Simulation summary

Crystal & Space group & Functional & Remark & Estimated lowest 4f→5d absorption energy of Ce³⁺ [eV] \\
\hline
BaZn2Si2O7 & #63 & r²SCAN+U ΔSCF, scaled to measurement & - & 4.35 \\
KGd(CO3)2 & #15 & PBEsol ΔSCF, scaled to measurement & - & 3.44 \\
calcite-type SrCO3 & - & PBEsol ΔSCF, scaled to measurement & - & 3.87 \\
ordered Rb0.5Li0.5Ba0.5Ca0.5H3 & #216 & r²SCAN+U ΔSCF, scaled to measurement & in a strongly distorted host & 2.15 \\
CaMgW2O8 & #12 & r²SCAN+U ΔSCF, scaled to measurement & - & 3.65 \\